Simulation summary

DFT-HSE06 predicts that monoclinic CuInSeS (Cc, #9) has a calculated electronic band gap of 1.0 eV. Experiment gives CuInSeS (I-42d) a band gap of 1.25 eV (powder, diffuse reflectance). r²SCAN+SOC predicts that orthorhombic Sr₃In₂P₄ (Pnnm, #58) (remark: The undoped crystal's own electrons and holes change the coefficient by 10 μV/K or more up to 10¹⁸ per cm³ at 900 K, and the second set's often at heavier doping and lower temperature too. Those values hang on the gap, and on giving electrons and holes the same relaxation time. r2SCAN usually makes a gap too narrow. HSE06 gives these bands a gap of 1.33 eV) has an equilibrium electron-hole pair density of the undoped crystal at 600 K of 1.6e+15 cm⁻³ and an equilibrium electron-hole pair density of the undoped crystal at 900 K of 1.1e+17 cm⁻³. DFT-r2SCAN predicts that the (111) surface of A15 Mo3Al (Pm-3n) (ending in half a plane of Al over 3 Mo) has a work function of 4.1 eV. DFT-r2SCAN predicts that hexagonal SrAgGa(10-10) surface (P-6m2, #187) (outermost layer Ag, subsurface Ga) has a work function of 4.0 eV. DFT-HSE06 gives elpasolite Rb₂KBiF₆(1 0 0) surface (outermost layer a half layer of Rb, subsurface F, from the bulk band edges) a surface electron affinity (EA) of -0.2 eV. r²SCAN+rVV10 gives triclinic C₂₈H₂₀Br₂HgN₈O₂ (P-1, #2) a distance to the convex hull of 231 meV atom⁻¹, an energy of cohesion of 5.16 eV/atom, a mass density of 2.24 g cm⁻³ and a formation energy per atom including spin-orbit coupling of -0.071 eV/atom. r²SCAN+SOC predicts that trigonal NaSrLaF₆ (P3, #143) has a spin-orbit splitting energy Δ_0 of the valence band of 0.12 eV, a spin splitting of the valence band of 0.00 meV and a conduction band spin-splitting energy of 1 meV. r²SCAN with HSE06 band edges predicts that S on O's site in La3CuO2S3 (Pnma) (site 4c at 0.23 0.25 0.99, in the growth that favours it most) has an E_f(q = +2, E_F = E_VBM) of 2.51 eV. the study of adsorption in HSE06 (starting from r²SCAN+rVV10's structures) gives monoclinic ZrS₃(0 0 1) surface (P2₁/m, #11) a HSE06 adsorption energy of CO of 0.00 eV. r²SCAN+rVV10 predicts that orthorhombic ScSeBr (Pmmn, #59) has a volume of 27 Å³ per atom. r²SCAN+rVV10 gives Si (100) deposited on RbLaO₂ (10-14) a work of interfacial separation of 1.74 J m-2, a minimum atom–atom distance between film and substrate of 1.69 angstrom and a potential step due to the interface dipole of 4.15 eV. DFT-r2SCAN predicts that tetragonal ScMgZr₂O (P4/mmm, #123) has a 3d-projected electron count per Sc site in the occupied bands of 1.9, a centre of gravity of the occupied Sc 3d states with respect to the Fermi energy of -1.68 eV, a 4d-projected electron count per Zr site in the occupied bands of 3.2, a centre of gravity of the occupied Zr 4d states with respect to the Fermi energy of -1.56 eV, a 2p-projected electron count per O site in the occupied bands of 4.9 and a centre of gravity of the occupied O 2p states with respect to the Fermi energy of -7.07 eV. DFT-r2SCAN predicts that monoclinic MgZn₂TeO₆ (C2/c, #15) (temp. 300 K) has a cubic anharmonic force as a percentage of the harmonic force at classical thermal displacements of 15, a four-phonon percentage of the total scattering rate of heat-carrying phonons of 4 and a percent of lattice heat conduction due to interband phonon tunneling of 3. DFT-r2SCAN gives tetragonal NdPd₂Si₂ (I4/mmm, #139) an average Bader volume per Nd atom of 18.8 Å3, an average Bader volume per Pd atom of 18.9 Å3 and an average Bader volume per Si atom of 15.9 Å3. DFT-r2SCAN gives Ag2SbBS4 (Pmn21) a ΔE(VB1–VB2) of 0.02 eV. DFT-PBEsol gives Ta substituting for Y (Ta_Y) in hexagonal Y₂PTe (P6₃/mmc, #194) (1 in every 16 substituted) a cell length a of 4.023 angstrom, a cell parameter along the c axis of 13.94 angstrom, a ⟨d_NN⟩ (dopant site, 6-fold coordination) of 2.802 angstrom and an atomic volume change ΔΩ/Ω_0 of -2.087 %. r²SCAN+SOC gives conduction-band electrons in orthorhombic Ca₂BiIrO₈ (Cmmm, #65) (remark: The undoped crystal's own electrons and holes change the coefficient by 10 μV/K or more up to 10¹⁸ per cm³ at 300 K, up to 10²⁰ at 600 K and up to 10²¹ at 900 K, and the second set's often at heavier doping and lower temperature too. Those values, of which some even have their sign reversed, hang on the gap, and on giving electrons and holes the same relaxation time. r2SCAN usually makes a gap too narrow. HSE06 gives these bands a gap of 1.25 eV) a S (900 K, doping 1e+18 cm⁻³) of 204 μV K⁻¹, a S (900 K, doping 1e+19 cm⁻³) of 197 μV K⁻¹, a S (900 K, doping 1e+20 cm⁻³) of 95 μV K⁻¹ and a S (900 K, doping 1e+21 cm⁻³) of -174 μV K⁻¹. DFT-r2SCAN predicts that HoAsSe (Pnma) (at 600 K) has a median MFP of heat-carrying phonons of 8.2 nm, a κ-weighted median phonon speed of 2.0 km/s and a median τ_ph (heat carriers) of 4.4 ps. DFT-r2SCAN predicts that the (02-21) surface of MnFe3Si4 (R3) has a surface energy per unit area of 2.0 J m-2. DFT-r2SCAN gives SrRh2SnBi (P4/nmm) an average Bader charge of Sr of 1.41 e, an average Bader charge of Rh of -0.83 e, an average Bader charge of Sn of 0.28 e and an average Bader charge of Bi of -0.03 e. r²SCAN+U predicts that monoclinic FeNbO₄ (C2/m, #12) (temp. 300 K) has an a-axis lattice thermal conductivity of 7.9 W/m-K, a b-direction phonon thermal conductivity k_ph of 11 W/m-K and a κ_lat (c axis) of 7.1 W/m-K. DFT-r2SCAN predicts that CaHfN2 (R-3m) (at 600 K) has a lattice thermal conductivity along the a axis within a single 100 nm grain of 6.2 W/m-K, a single-grain lattice thermal conductivity κ_l (b axis, 100 nm grain) of 6.2 W/m-K and an intragranular κ_lat along the c axis (grain size 100 nm) of 2.7 W/m-K. r²SCAN+rVV10 gives rhombohedral InS (R-3m, #166) (temp. 300 K) a frequency at 50% cumulative lattice thermal conductivity for 100 nm grains of 63 cm⁻¹ and a frequency at 90% cumulative lattice thermal conductivity for 100 nm grains of 104 cm⁻¹. PBEsol+SOC gives cubic Pt₆CuGa (Fm-3m, #225) a phonon energy at which the cumulative resistivity at 77 K reaches 50% of its total of 10 meV. HSE06+BSE gives triclinic C₆H₅NO₂ (P-1, #2) (at 2 GPa) a binding energy E_b of the lowest-energy direct exciton of 2.411 eV and an energy of the lowest optically active exciton of 3.273 eV. DFT-HSE06 gives the S-N pair (S_Si–Nᵢ) in Si (remark: at or just beyond a band edge in HSE06) an acceptor ionization energy (0/−) of 1.18 eV and an E_c − ε(0/−) of -0.04 eV. DFT-r2SCAN gives orthorhombic LaCoNi (Imma, #74) a volume of 16 Å³ per atom. r²SCAN+rVV10 gives CsAcHgS3 (P21/m) a formation enthalpy of -1.5 eV/atom. r²SCAN+rVV10 gives tetragonal FrMnP (P4/nmm, #129) a net magnetization of 0.0 Bohr magnetons per atom. DFT-r2SCAN predicts that tetragonal Li₃ReH₈ (I-42m, #121) has a m_h (∥ ab) of 2.0 m_e. r²SCAN+SOC predicts that tetragonal LaV₂Ge₂ (I4/mmm, #139) has a MAE/V of 0.20 MJ/m³ and a magneto-crystalline anisotropy energy E_MCA of 0.060 meV per magnetic atom. DFT-r2SCAN predicts that Ca2Pd4ZnGe3 (P-4m2) has a 450 nm reflectance of 54 %, a 550 nm reflectance of 62 %, a 633 nm reflectance of 67 % and a 650 nm reflectance of 68 %.